| formula | symmetry | case | theory | volume [Å³/atom] | measured |
|---|---|---|---|---|---|
| HfMn$_3$Nb$_2$ | P4/mmm | - | r2SCAN meta-GGA | 14.6 | - |
| strontium zinc oxide | Pnma | - | r2SCAN+D3(BJ) | 13.6 | volume = 13.90 Å³/atom (diffraction) |
| GdLiOSe | P4/nmm | - | r2SCAN meta-GGA | 17.3 | - |
| Ca$_3$Fe$_2$O$_{12}$Si$_3$ garnet | - | - | r2SCAN+U | 11.0 | volume = 10.98 Å³/atom (350 K, diffraction) |
| Cl$_8$Cs$_3$Pu$_2$ | P$\bar{1}$ | - | r2SCAN+U | 38.8 | - |
| Pd$_2$ScZn$_2$ | C2/m | - | WC | 15.2 | - |
| Al$_5$N$_3$O$_3$ | Pmm2 | - | LC-ωPBE | 11.2 | - |
| FeLi$_2$Mg$_2$MnO$_{16}$P$_4$ | P1 | - | r2SCAN+U | 10.8 | - |
| karelianite (vanadium(III) oxide) | - | -1% equibiaxial strain in (11$\bar{2}$0) | DFT (PBEsol) | 9.3 | unstrained V2O3 (R-3c): volume = 9.86 Å³/atom (diffraction) |
| O$_7$PV$_3$ | R3m | parallel spin configuration | DFT (PBEsol) | 11.5 | - |
| BaB6 | Pm-3m | - | r2SCAN meta-GGA | 11.1 | volume = 11.11 Å³/atom (diffraction) |
| LiScSi$_2$ | Cmcm | - | r2SCAN meta-GGA | 17.5 | - |
| Ga$_3$Se$_4$ | P2/c | - | r2SCAN+rVV10 | 25.4 | - |
| Al$_3$Ga$_2$Mg$_2$ | C2/m | - | r2SCAN meta-GGA | 18.2 | - |
| rocksalt strontium telluride | - | - | r2SCAN+rVV10 | 37.0 | - |
| LiS$_2$Y | R$\bar{3}$m | - | r2SCAN meta-GGA | 20.4 | - |
| NbV$_6$W$_5$ | Immm | - | r2SCAN meta-GGA | 14.6 | - |
| Na3Co2SbO6 | C2/m | - | r2SCAN+U | 11.1 | - |
| Pd2CuAuZn | Cmcm | - | HSE06 hybrid DFT | 14.7 | - |
| FeMoNb$_4$ | P4/mmm | - | r2SCAN meta-GGA | 16.5 | - |
| Ge$_4$Ni$_2$TiZr | P4mm | 10 GPa | HSE12s | 14.2 | - |
| AlB$_2$N$_3$ | I$\bar{4}$m2 | +0.75% equibiaxial strain in (110) | LAK | 7.4 | - |
| MgSSeZn | Pm | -1.6% equibiaxial strain in (001) | DFT (PBEsol) | 22.1 | - |
| NO$_3$Sr$_2$Ta | Immm | 2 GPa | PET-MAD-S 1.6 (machine-learned potential) | 14.5 | - |